First-principles data

Formula  Space group  Case  observed  Theory  Remark  Result
SnPbS2  R-3m, rhombohedral  on the lattice of PbSnSe2  -  PBE  -  lowest optical phonon frequency at Γ (imaginary shown as negative) -96.48 cm⁻¹
AuLi3  Fm-3m, cubic  +1.5% uniaxial strain along [001]  unstrained AuLi3 (Fm-3m): volume 15.64 Å³/atom (diffraction)  r2SCAN  -  average volume per atom 15.3 A^3/atom
Tl3VO4  P63  -  -  r2SCAN  -  average volume per atom 21.5 A^3/atom
ArNiF4  P-1, triclinic  -  -  r2SCAN+rVV10  -  total magnetic moment per atom 0.17 μB/atom
WSe2 (dopant: Nb, doping density: 10^19/cm³, growth: 740 °C at anion share 0.7)  -  -  -  HSE06 defect energies with mass action  in holes, at the solubility limit  log10 of the doping limit in cm⁻³ 20.75
IrSrBaO4  I4mm, tetragonal  -2.4% biaxial strain in the (001) plane  -  PBEsol  -  lattice parameter along the a axis 3.839 Å; lattice constant c 13.06 Å; volumetric mass density 8.302 g/cm^3; average nearest-neighbor distance ⟨d_NN⟩ 2.144 Å; d_min(Ba–first shell) 2.541 Å; maximum first-shell Ba–neighbour separation r_max 2.843 Å
ordered Zr0.5Ti0.5S2  P2/m, monoclinic  -  -  HSE06  -  computed E_g (direct) 1.35 eV
In3AsS3  Amm2, orthorhombic  -  -  r2SCAN, averaged at 300 K  -  mean hole effective mass m_h* 1.63 m₀